Calculations on Ge–45% Si alloy with gallium doping of 10^17.8 cm⁻³, grown at 600 °C under a hydrogen partial pressure of 10^−1 bar and post-annealed at 300 °C with VASP (PBEsol with hybrid band edges) (remark: in holes, at the solubility limit) yield a log10 of the doping limit in cm⁻³ of 19.75. With r2SCAN+U, we obtain for Cs3Co2O5 (space group P1) a site magnetic moment (max.) of 2.89 μB, a magnetic polarization J of 0.06 T and an energetic preference for ferromagnetism over the lowest-lying alternative ordering of -242 meV per magnetic atom. With r²SCAN, we obtain for cubic FeCo (space group Fd$\bar{3}$m, no. 227) a site magnetic moment (max.) of 2.86 μB, a magnetic polarization J of 2.40 T, a magnitude of the spin polarization at the Fermi level of 59 % and an energetic preference for ferromagnetism over the lowest-lying alternative ordering of 269 meV per magnetic atom. Experiment gives FeCo (ordered CsCl type, Pm-3m) an ordered moment of 3.05 μB (for Fe, approximate). Experiment gives FeCo (phase not stated) a saturation magnetisation of 2.4 T (approximate value, 50% Co). Calculations on mohite (Cu$_{2}$SnS$_{3}$) with r²SCAN yield a formation energy from the elements of -0.42 eV per atom. In the lab, it shows a formation enthalpy of -263.8 kJ/mol (powder, measured enthalpy of 2CuS + SnS reaction).